Calculated properties

As measured, unstrained NbS2 (P63/mmc) has a band gap of 0 eV (a metal, no gap). According to HISS, niobium(IV) sulfide in R-3m (-2% [11-20] uniaxial strain) has a calculated band-gap energy of 0.00 eV.
At the DFT (r2SCAN) level, Ag<sub>4</sub>Pd<sub>3</sub>Sc<sub>2</sub> in C2/m shows a calculated band-gap energy of 0.00 eV.
According to DFT (r2SCAN), HfZnZr<sub>2</sub> in P4/mmm has a calculated band-gap energy of 0.00 eV.
At the hybrid DFT (HSE06) level, CH<sub>6</sub>ClN<sub>2</sub>NaO<sub>2</sub> in Pmn2<sub>1</sub> shows a calculated band-gap energy of 6.57 eV.
At the r²SCAN+rVV10 level, C<sub>7</sub>HClKNO<sub>4</sub> in P2<sub>1</sub>/c shows a calculated band-gap energy of 1.69 eV.
According to DFT (r2SCAN), ZrTaNbIr in F-43m has a calculated band-gap energy of 0.00 eV.
At the hybrid DFT (HSE06) level, S<sub>2</sub>Sc<sub>2</sub>Se<sub>2</sub>Te<sub>3</sub>Y<sub>2</sub> in P2/m shows a calculated band-gap energy of 0.77 eV.
According to DFT-PBEsol, Cl<sub>2</sub>LaPrS<sub>2</sub> in P4mm ((1,1) superlattice) has a calculated band-gap energy of 0.00 eV.
When ZnSe (P63mc) is measured, the band gap is 2.8 eV (wurtzite, 0 K, direct). At the hybrid DFT (HSE06) level, 2H-zinc monoselenide shows a calculated band-gap energy of 2.48 eV.
At the hybrid DFT (HSE06) level, Na<sub>3</sub>NbSe<sub>4</sub> in P-43m shows a calculated band-gap energy of 3.23 eV.
At the hybrid DFT (HSE06) level, BTaTe in R-3m shows a calculated band-gap energy of 0.00 eV.
At the r²SCAN+rVV10 level, Bi<sub>2</sub>CaRh in Cmcm shows a calculated band-gap energy of 0.00 eV.